fluorite-type titanium hydride
functional: B3LYP
lattice constant a: 4.424 Å
experiment: a = 4.465 Å (diffraction)

Sr2ScTaO6 in #123, under uniaxial strain of +0.5% in the [001] direction
functional: r2SCAN meta-GGA
lattice constant a: 4.041 Å
lattice constant c: 8.215 Å
density: 6.152 g/cm³
mean distance to the nearest neighbour: 2.137 Å
shortest distance from Ta to its first shell of neighbours: 1.947 Å
longest distance from Ta to its first shell of neighbours: 2.021 Å

spinel zinc gallate in #227
functional: r2SCANh
lattice constant a: 8.304 Å
experiment: a = 8.34 Å (H1_1 (spinel type), diffraction)

WMo3N4 in #25
functional: r2SCAN meta-GGA
lattice constant a: 2.858 Å
lattice constant b: 5.711 Å
lattice constant c: 4.959 Å
density: 10.83 g/cm³
mean distance to the nearest neighbour: 2.162 Å

Cr2NiAu in #123, under uniaxial strain of +1.2% in the [110] direction
functional: DFT (PBEsol)
lattice constant a: 3.639 Å
lattice constant c: 3.893 Å
density: 11.58 g/cm³
mean distance to the nearest neighbour: 2.558 Å
shortest distance from Cr to its first shell of neighbours: 2.558 Å
longest distance from Cr to its first shell of neighbours: 2.665 Å